Computed values

compound & symmetry & theory & remark & calculated E$_{g}$ (G0W0) [eV] & lab value \\
\hline
B2 O6 Sr3 & #167 & G0W0@r2SCAN & - & 7.51 & - \\
O6 Sr1 Ta2 & #62 & G0W0@r2SCAN & - & 5.35 & band gap 4.4 eV (powder, diffuse-reflection absorption spectroscopy) \\
As1 Nd1 O4 & #14 & G0W0@r2SCAN & 4f levels left out & 7.16 & - \\
ordered Cd$_{0.2}$Zn$_{0.8}$S & #156 & G0W0@r2SCAN & - & 2.85 & Cd0.2Zn0.8S (alloy, F-43m): band gap 3.25 eV (film, 190 nm, optical absorption) \\
Ra3SrTi4O12 & I4mm & G0W0@r2SCAN & - & 3.58 & - \\
Mg4 S1 Se2 Te1 & #160 & G0W0@r2SCAN & - & 1.89 & - \\
HgGaS2Cl & Pmn21 & G0W0@r2SCAN & - & 2.56 & - \\